compound	symmetry	system	functional	result	expt.
NaAlNH	P63mc	-	CAM-B3LYP	lowest optical phonon frequency at Γ (imaginary shown as negative) 106.9 cm^-1	-
MgHgTe2	Pmn21	at 3 GPa	DFT (PBEsol)	lowest optical phonon frequency at Γ (imaginary shown as negative) 11.37 cm^-1	-
In2AlP2Bi	P-3m1	-	PET-MAD-S 1.6 (machine-learned potential)	lowest optical phonon frequency at Γ (imaginary shown as negative) 20.77 cm^-1	-
Ti5Cu3	P-4m2	-	DFT (PBEsol)	lowest optical phonon frequency at Γ (imaginary shown as negative) 113.5 cm^-1	-
γ-silicon nitride	Fd-3m	+1.6% [001] uniaxial strain	r2SCAN meta-GGA	lowest optical phonon frequency at Γ (imaginary shown as negative) 309.6 cm^-1; average lattice thermal conductivity at room temperature 107.4 W/(m K); κ_lat ⊥ c at room temperature 109.0 W/(m K); κph ∥ c at room temperature 104.0 W/(m K); orientation-averaged phonon thermal conductivity at room temperature for isotopically pure material 110.3 W/(m K)	unstrained Si3N4 (P63/m): thermal conductivity = 69 W/(m K) (in the basal plane, 300 K); unstrained Si3N4 (phase not stated): thermal conductivity = 19 W/(m K) (293 K, crystalline); unstrained Si3N4 (β, P63/m): thermal conductivity = 180 W/(m K) (along c, individual grain in sintered ceramic, thermoreflectance microscopy)
Ge5SnN8	R-3m	-	DFT (PBEsol)	lowest optical phonon frequency at Γ (imaginary shown as negative) 121.2 cm^-1; average high-frequency dielectric constant 7.254; average lattice thermal conductivity at room temperature 31.50 W/(m K); κ_lat ⊥ c at room temperature 30.80 W/(m K); orientation-averaged phonon thermal conductivity at room temperature for isotopically pure material 33.18 W/(m K); long-wavelength refractive index n∞ averaged over polarisation directions 2.693	-
K5AuI4	C2/m	-	PET-OMAD-S (machine-learned potential)	lowest optical phonon frequency at Γ (imaginary shown as negative) 29.94 cm^-1	-
monoclinic silicon arsenide	-	pressure: 6 GPa	rVV10	lowest optical phonon frequency at Γ (imaginary shown as negative) 66.87 cm^-1	-
CaCu4Zn2	I4/mmm	-	HSE06 hybrid DFT	lowest optical phonon frequency at Γ (imaginary shown as negative) 93.77 cm^-1	-
Sr2CaMg3	P4/mmm	-	MACE-MPA-0 (machine-learned potential)	lowest optical phonon frequency at Γ (imaginary shown as negative) 62.88 cm^-1	-
Y6As2Sb3Bi	C2/m	-	PET-OMAD-S (machine-learned potential)	lowest optical phonon frequency at Γ (imaginary shown as negative) 50.25 cm^-1	-
Ca2SrBr6	P-62m	-	PET-MAD-S 1.6 (machine-learned potential)	lowest optical phonon frequency at Γ (imaginary shown as negative) -70.79 cm^-1	-
AgNaIn2S4	I-42m	-	PET-OMat-S (machine-learned potential)	lowest optical phonon frequency at Γ (imaginary shown as negative) 45.12 cm^-1	-
LiHgPS4	I-4	-	PET-MAD-S 1.6+D3(BJ) (machine-learned potential)	lowest optical phonon frequency at Γ (imaginary shown as negative) 46.98 cm^-1	-
YbHgSn	P63mc	-	MACE-MPA-0 (machine-learned potential)	lowest optical phonon frequency at Γ (imaginary shown as negative) 58.21 cm^-1	-
Sn2Ge2STe3	R3m	-1.5% biaxial strain in the (0001) plane	r2SCAN meta-GGA	lowest optical phonon frequency at Γ (imaginary shown as negative) 35.44 cm^-1; average lattice thermal conductivity at room temperature 1.146 W/(m K); κ_lat ⊥ c at room temperature 1.447 W/(m K); κph ∥ c at room temperature 0.543 W/(m K); orientation-averaged phonon thermal conductivity at room temperature for isotopically pure material 1.155 W/(m K)	-